First-principles data

- Zr6InGa3 [Cmcm]: r2SCAN energy above hull 34 meV/atom, cohesive energy 5.03 eV/atom, states at Fermi level 0.70 per eV per atom, unenhanced Sommerfeld coefficient 16.6 mJ/(mol K²), density 6.96 g/cm³
- Hf2ZrFe [Cmcm, #63]: r2SCAN energy above hull 92 meV/atom, cohesive energy 5.79 eV/atom, states at Fermi level 0.94 per eV per atom, unenhanced Sommerfeld coefficient 8.88 mJ/(mol K²), density 10.64 g/cm³, formation energy with spin-orbit coupling -0.023 eV/atom
- La7Ir3 [P6_3mc, #186]: r2SCAN energy above hull 0.0 meV/atom, cohesive energy 5.52 eV/atom, states at Fermi level 1.05 per eV per atom, unenhanced Sommerfeld coefficient 24.8 mJ/(mol K²), density 8.70 g/cm³, formation energy with spin-orbit coupling -0.621 eV/atom [lab value: Sommerfeld coefficient = 49.6 mJ/(mol K²) (below 5 K, by heat capacity, on a single crystal)]
- Sc3HfRu4 [R-3m, #166]: r2SCAN energy above hull 0.0 meV/atom, cohesive energy 6.12 eV/atom, states at Fermi level 0.62 per eV per atom, unenhanced Sommerfeld coefficient 11.76 mJ/(mol K²), density 9.09 g/cm³, formation energy with spin-orbit coupling -0.666 eV/atom
- Sc2NbGe2 [P4/mbm, #127]: r2SCAN energy above hull 99 meV/atom, cohesive energy 5.18 eV/atom, states at Fermi level 0.34 per eV per atom, unenhanced Sommerfeld coefficient 4.00 mJ/(mol K²), density 5.79 g/cm³
- BaPtSb [P6_3/mmc, #194]: r²SCAN+rVV10 energy above hull 7 meV/atom, cohesive energy 4.78 eV/atom, states at Fermi level 0.90 per eV per atom, unenhanced Sommerfeld coefficient 6.33 mJ/(mol K²), density 8.56 g/cm³, formation energy with spin-orbit coupling -1.034 eV/atom [lab value: BaPtSb (P-6m2): Sommerfeld coefficient = 6.87 mJ/(mol K²) (by heat capacity, on single crystals)]
- U3Cu3Sb4 [I-43d, #220]: r2SCAN energy above hull 0.0 meV/atom, cohesive energy 4.31 eV/atom, states at Fermi level 0.05 per eV per atom, unenhanced Sommerfeld coefficient 1.1 mJ/(mol K²), density 10.13 g/cm³, formation energy with spin-orbit coupling -0.463 eV/atom
- Sc3PdZn2 [P-3m1, #164]: r2SCAN energy above hull 6 meV/atom, cohesive energy 3.76 eV/atom, states at Fermi level 0.63 per eV per atom, unenhanced Sommerfeld coefficient 8.94 mJ/(mol K²), density 5.64 g/cm³
- La2Zn3Al [Fmmm, #69]: r2SCAN energy above hull 36 meV/atom, cohesive energy 3.05 eV/atom, states at Fermi level 0.74 per eV per atom, unenhanced Sommerfeld coefficient 10.44 mJ/(mol K²), density 5.86 g/cm³
- CaZrCu2 [P4/mmm, #123]: r2SCAN energy above hull 77 meV/atom, cohesive energy 3.96 eV/atom, states at Fermi level 0.68 per eV per atom, unenhanced Sommerfeld coefficient 6.44 mJ/(mol K²), density 5.48 g/cm³
- TiRu3O8 [Immm]: r2SCAN energy above hull 43 meV/atom, cohesive energy 5.54 eV/atom, states at Fermi level 0.21 per eV per atom, unenhanced Sommerfeld coefficient 5.9 mJ/(mol K²), density 6.28 g/cm³
- Mn5Co [C2/m, #12]: r2SCAN energy above hull 24 meV/atom, cohesive energy 3.57 eV/atom, states at Fermi level 0.50 per eV per atom, unenhanced Sommerfeld coefficient 7.08 mJ/(mol K²), density 6.76 g/cm³
- FeNi6Pt12 [R-3]: r2SCAN energy above hull 49 meV/atom, cohesive energy 5.43 eV/atom, states at Fermi level 0.91 per eV per atom, unenhanced Sommerfeld coefficient 40.9 mJ/(mol K²), density 17.27 g/cm³, formation energy with spin-orbit coupling -0.114 eV/atom
- CaCoB4 [Pbam, #55]: r2SCAN energy above hull 53 meV/atom, cohesive energy 5.63 eV/atom, states at Fermi level 0.13 per eV per atom, unenhanced Sommerfeld coefficient 1.86 mJ/(mol K²), density 4.23 g/cm³
- La3Ga4Al7 [C2/m, #12]: r2SCAN energy above hull 33 meV/atom, cohesive energy 3.95 eV/atom, states at Fermi level 0.26 per eV per atom, unenhanced Sommerfeld coefficient 8.5 mJ/(mol K²), density 5.11 g/cm³
- LiCuNpO4 [Imma]: r2SCAN energy above hull 103 meV/atom, cohesive energy 5.33 eV/atom, states at Fermi level 0.07 per eV per atom, unenhanced Sommerfeld coefficient 1.12 mJ/(mol K²), density 6.94 g/cm³, formation energy with spin-orbit coupling -2.321 eV/atom